Calculated properties

compound  space group  functional  heat capacity Cv at 50 K [J/(mol K)]  heat capacity Cv at 100 K [J/(mol K)]  heat capacity Cv at 200 K [J/(mol K)]  heat capacity Cv at 298 K [J/(mol K)]  heat capacity Cv at 600 K [J/(mol K)]  heat capacity Cv at 1000 K [J/(mol K)]  lab value
ZnGaAlTe4  I-4  r2SCAN+rVV10  72.1  122.5  156.1  165.9  172.2  173.6  -
BaBi₆O₂₀P₄  No. 2  r2SCAN  149  291  462  561  694  741  -
triclinic tungsten(VI) oxide (WO3)  No. 2  r2SCAN  11.2  30.4  58.0  72.4  90.0  96.0  WO3 (P21/c): heat capacity = 73.8 J/(mol K) (298.15 K, evaluated compilation)
BaTe₂O₆  No. 63  r2SCAN  41.4  83.7  141.3  173.7  207.9  218.7  -
C₈H₁₀N₄NiO₆S₂  No. 2  r2SCAN+rVV10  59  140  251  341  521  629  -
half-Heusler HfIrSb  F-43m  r2SCAN  23.7  52.5  68.1  71.7  74.1  74.4  -
InS  R-3m  r2SCAN+rVV10  16.2  29.4  42.0  46.0  48.8  49.6  InS (Pnnm): heat capacity = 11.502 cal/(mol K) (298 K)
MnCuAsS₄  No. 74  r2SCAN  38.5  95.9  145.6  160.3  170.8  172.9  -